Computed values

r2SCAN+D3 gives rhombohedral nickel orthotellurate (R3) a site-resolved spin magnetic moment of Ni of 1.63 Bohr magnetons. Experimentally, it has an ordered moment of 1.93 μB (for Ni, taken as equal on the three Ni sites, at 1.5 K, by neutron diffraction, on a powder). PBE0 gives pyrite-type nickel diselenide a site-resolved spin magnetic moment of Ni of 1.48 Bohr magnetons. PBEsol gives NiSO4 (Cmcm) a site-resolved spin magnetic moment of Ni of 1.55 Bohr magnetons. As measured, NiSO4 (Cmcm) has an ordered moment of 2.1 μB (CrVO4 type, for Ni, neutron diffraction).